When LaBC5 (C2) is calculated with DFT-r2SCAN, the ρ is 4.29 g/cm³, the energy relative to the most stable decomposition products is -17 meV/atom, the cohesive energy per atom is 7.16 eV per atom and the density of states at the Fermi level is 0.24 per eV per atom.

When Ca<sub>2</sub>LaBiO<sub>6</sub> (P2<sub>1</sub>, #4) is calculated with DFT-PBE, the ρ is 5.86 g/cm³, the energy relative to the most stable decomposition products is -32 meV/atom and the cohesive energy per atom is 5.34 eV per atom.

We ran a learned potential, which relaxed it where DFT didn't on TiPtPb (Ama2, #40) and found that its equilibrium volume predicted by a machine-learned interatomic potential is 19.70 Å³ per atom, its MLFF formation energy at the MLFF-optimized geometry is -0.492 eV per atom and its MLIP E<sub>hull</sub> (MLIP-relaxed structure) is 135 meV/atom.

When CsVO<sub>3</sub> (Pbcm, #57) is calculated with r²SCAN+U, the net magnetic moment μ is 0.0 μB per atom.

When SiGe (P-6m2, #187) (+2.4% isotropic strain within the (0001) plane) is calculated with PBE0, the computed E<sub>gap</sub> is 1.4 eV. As measured, Si0.5Ge0.5 (alloy, amorphous) has an optical gap of 1.43 eV (film, hydrogenated a-Si,Ge:H, about 50 at.% Ge, magnetron sputtered, Tauc plot).

When Mo<sub>2</sub>ZrCN<sub>2</sub> (P3m1, #156) is calculated with DFT-PBEsol, the ΔH<sub>f</sub> is -0.6 eV per atom.

We ran DFT (LDA) on zinc-blende GaAs (F-43m, #216) (+2.4% strain applied along the [110] axis) and found that its computed E<sub>gap</sub> is 0.3 eV. Experimentally, unstrained GaAs (sphalerite, F-43m) has a band gap of 1.42 eV (298 K).

When Cd2Cr3RhTe8 (C2/c) is calculated with DFT-r2SCAN, the net magnetic moment μ is 0.6 μB per atom.

When Li<sub>5</sub>IO<sub>6</sub> (C2/m, #12) is calculated with DFT-r2SCAN, the ΔH<sub>f</sub> is -1.7 eV per atom. In experiments on Li5IO6 (phase not stated), the formation enthalpy is -2044 kJ/mol, or -1.765 eV/atom (298 K).

We ran an estimate of Eu²⁺'s light (r²SCAN+U ΔSCF and a learned potential's force constants) on K<sub>3</sub>AlO<sub>3</sub> (C2/m, #12) and found that its estimated Stokes shift of divalent europium luminescence is 0.29 eV and its estimated Eu²⁺ emission bandwidth at 300 K is 224 meV.

When WGeTi (I4mm, #107) is calculated with SevenNet-l3i5 (machine-learned potential), the min. optical phonon freq. at Γ (imag. as negative) is 128.2 cm^-1.

We ran DFT-r2SCAN on WTiN (Pmn2<sub>1</sub>, #31) and found that its bulk modulus B<sub>0</sub> is 286 GPa.